* Ag2WSe4 (space group I-42m), (001) surface: r2SCAN+rVV10 surface ionization energy 5.38 eV
* CaAg3Ga2 (space group Cmmm): DFT (r2SCAN) C44 28.5 GPa, C55 28.4 GPa, C66 31.8 GPa
* Ba3AlF9 (space group Pnma), Ti(Al): DD-RSH-CAM (0/+) level relative to the valence band maximum 6.03 eV, (0/+) level's depth below the conduction band minimum 6.72 eV, (-/0) level relative to the valence band maximum 9.78 eV, (-/0) level's depth below the conduction band minimum 2.97 eV, (2-/-) level relative to the valence band maximum 11.30 eV, (2-/-) level's depth below the conduction band minimum 1.45 eV
* GdBiFe2O6 (space group R3): hybrid DFT (HSE06) theoretical Eg^dir 3.34 eV, theoretical Eg^SOC 3.06 eV [observed: GdBiFe2O6 (alloy, Pnma): band gap 1.8 eV (UV-vis absorption)]
* LaTaN2O (space group P4mm): HSE12 theoretical direct band gap 2.169 eV [observed: LaTaN2O (alloy, Imma): band gap 2.0 eV (optical measurement)]
* magnesium metasilicate post-perovskite (space group Cmcm), +2.4% [100] uniaxial strain: AK13 me* 0.44 m_e
* UGa2 (space group P6/mmm): DFT-LDA (remark: doubtful: the cell's symmetry or starting geometry may have kept it from a lower structure) mean atomic volume 17.4 Å³/atom [observed: volume 20.52 Å³/atom (diffraction)]
* Hf9W4S (space group P6_3/mmc): DFT (r2SCAN) minimum Hf–S interatomic distance 2.68 Å, W–W nearest-neighbor distance 2.71 Å, minimum Hf–W interatomic distance 2.88 Å
* MgHg3S2Se2 (space group Fmm2): DFT (r2SCAN) lowest ω_opt(Γ) (< 0 if imaginary) 21.09 cm^-1, lattice thermal conductivity (κxx + κyy + κzz)/3 at 300 K 0.506 W/mK, Tr(κL)/3 at 300 K with zero isotopic mass variance 0.509 W/mK
* CaIrP, (100) film, about 8 Å thick (on the ordered crystal's own axes), with Ba for the outermost Ca: DFT (r2SCAN) (remark: doubtful) vacuum work function 2.99 eV
* Ba2Bi (space group Pnma): r2SCAN+rVV10 Bi-site Vzz 10.3 ×10²¹ V/m², electric field gradient asymmetry η at the bismuth nucleus 0.15, magnitude of CQ(Bi) 105 MHz, position of the highest-frequency peak in the bismuth NQR spectrum 17.5 MHz
* AuAlS2 (space group R-3m), (10-10) surface, 10.2-Å-thick slab: optB88-vdW surface ionization energy 5.92 eV
* P63/mmc GaS(0001) on Pnma Sr2Si(100): r2SCAN+rVV10 with HSE06 band edges valence band discontinuity ΔEv (positive if higher in GaS) -1.85 eV, conduction band discontinuity ΔEc (positive if higher in GaS) -0.36 eV
* C11H13N5 (space group C2/c): r2SCAN + spin-orbit coupling spin splitting ΔEVB 0.00 meV, spin-splitting parameter α of the valence band 0.00 eV Å, spin-orbit-induced spin splitting in the conduction band 0.00 meV, SOC-induced spin-splitting parameter α (conduction band) 0.00 eV Å
* thallium nickelate (TlNiO3) (space group Pnma): r2SCAN+U relative change in magnetic moment per unit volumetric strain, (dM/M)/(dV/V) 1.41, modulus of hydrostatic compression 171 GPa
* Mn2Ga4O9 (space group C2/c): r2SCAN+U ⟨V_Bader⟩(Mn) 7.9 Å^3, ⟨V_Bader⟩(Ga) 7.1 Å^3, ⟨V_Bader⟩(O) 11.5 Å^3